- tetragonal TiAgAl₂ (No. 123): r²SCAN formation energy -0.27 eV per atom
- Ta3Nb3As2P4 (Pmm2), 2 + 2 superlattice: PBE mean distance from Ta to its 6 nearest neighbours 2.572 Å
- tetragonal BeGa₂S₄ (No. 82): HSEsol calculated least direct gap 3.75 eV, density 3.52 g/cm³, energy above competing phases 6 meV/atom
- RhTeCl (C2/m): r2SCAN+rVV10 density 6.33 g/cm³, energy above competing phases -40 meV/atom, cohesive energy 3.92 eV/atom
- LuTi2Ge (Cmcm): r²SCAN density 7.40 g/cm³, energy above competing phases 8 meV/atom, cohesive energy 4.97 eV/atom
- orthorhombic ScRh₆Ir₂ (No. 71): r²SCAN (remark: the magnetic order is undecided) largest atomic moment 0.19 μB, magnetisation 0.10 T, size of the spin polarisation at Fermi level 11 %, lead of parallel spins over the best other order 1.8 meV per magnetic atom
- rhombohedral ordered Sc₀.₅Ga₀.₅N (No. 166), +2% (0001) biaxial strain: PBEsol on HSE06 bands + spin-orbit coupling (remark: doubtful) electron mobility at 300 K (mean over directions) 233.8 cm²/(V s), electron mobility at 300 K (in the strained plane, on average) 228.1 cm²/(V s), electron mobility at 300 K (normal to the strained plane) 245.1 cm²/(V s), hole mobility at 300 K (mean over directions) 104.8 cm²/(V s), hole mobility at 300 K (in the strained plane, on average) 39.14 cm²/(V s), hole mobility at 300 K (normal to the strained plane) 236.0 cm²/(V s)
- orthorhombic Na₄LaPtSi₃ (No. 59): r²SCAN magnetic moment 0.00 μB per atom
- orthorhombic AlCrVSe₄ (No. 26): r²SCAN density 4.78 g/cm³, energy above competing phases 48 meV/atom, cohesive energy 4.06 eV/atom
- Ba(BF4)2 (C2/m): HSE06 calculated least direct gap 10.45 eV, density 3.58 g/cm³, energy above competing phases -160 meV/atom
- orthorhombic Sc₂TiO₅ (No. 63): r²SCAN density 3.62 g/cm³, cohesive energy 7.02 eV/atom
- orthorhombic AgC₄N₃ (No. 46): r²SCAN static dielectric constant 5.6
- monoclinic ordered Cs₀.₅Na₀.₅IF₂ (No. 15): r2SCAN+rVV10 magnetic moment 0.00 μB per atom
- monoclinic Na₅Co₃O₈ (No. 12): r²SCAN spin polarisation of a current along its best direction 0.0 %, largest altermagnetic splitting 0.00 eV, mean altermagnetic splitting 0.000 eV
- C15 ScAl₂ (No. 227): PBEsol bulk modulus 93 GPa
- tetragonal Re₃SnAs₆ (No. 139), element: Sn: PBEsol, harmonic lowest optical phonon at Γ (negative if imaginary) by PBEsol 84 cm⁻¹, highest phonon at Γ without the LO shift by PBEsol 278 cm⁻¹, lowest phonon among the waves that double the cell (negative if imaginary) by PBEsol 68 cm⁻¹, most imaginary phonon (negative, or 0 if there is none) by PBEsol 0 cm⁻¹, top of the phonon spectrum by PBEsol 283 cm⁻¹, mean phonon frequency by PBEsol 186 cm⁻¹
- monoclinic MnPdAs (No. 11): r²SCAN formation energy -0.35 eV per atom
- tetragonal Mo₈ZnSb (No. 99): r²SCAN volume 16.0 Å³ per atom
- wurtzite GaN (P63mc), at 3 GPa: MACE-MPA-0 (machine-learned potential) volume 11.5 Å³ per atom; vs measured: GaN (P63mc) at ambient pressure: volume 11.52 Å³/atom (diffraction)
- rock salt-derived Mg₂NbN₃ (No. 12): r2SCAN with independent particles and HSE06's gap, where absorption reaches 1 per μm (remark: by direct transitions alone, 1.00 eV above the indirect gap) photon energy at which absorption reaches 1 per μm 2.78 eV
- tetragonal YC₂ (No. 139), strained +0.75% in shear between [001] and [100]: MACE-MPA-0 (machine-learned potential) lowest optical phonon at the zone centre (negative if imaginary) 282.9 cm⁻¹
- tetragonal LiSiBO₄ (No. 82), gap: G0W0: the Bethe-Salpeter equation (on r2SCAN's bands) binding energy of the lowest singlet exciton by the Bethe-Salpeter equation 1.278 eV, height of the first bright exciton above the lowest singlet 0.000 meV, total oscillator strength of the first bright exciton 1.22 per nm³, best-polarised oscillator strength of the first bright exciton 1.8 per nm³, height of the lowest singlet exciton above the lowest triplet 288.3 meV
- rhombohedral ScGa₃O₆ (No. 146): r²SCAN density 5.73 g/cm³, energy above competing phases 48 meV/atom, cohesive energy 5.44 eV/atom
- monoclinic Tl₄TiS₄ (No. 14): r2SCAN+rVV10 formation energy -0.83 eV per atom